DFT results

## Sc6RuSb2 (space group P-62m, No. 189)
PBE results
volume: 22.4 Å³ per atom

## Li5S2Br (space group P3m1, No. 156)
r2SCAN results
volume: 17.9 Å³ per atom

## beta-vanadyl phosphate
r²SCAN+U results
volume: 11.9 Å³ per atom
expt.: volume = 11.87 Å³/atom (diffraction)

## Sr2AuBi (space group Fm-3m, No. 225)
r²SCAN+rVV10 results
volume: 30.9 Å³ per atom